Ru3Al (No. 223)
functional: AM05
volume: 13.7 A^3/atom

TaC (P63/mmc)
functional: PBE
volume: 13.2 A^3/atom
expt.: TaC (Fm-3m): volume 11.04 Å³/atom (diffraction)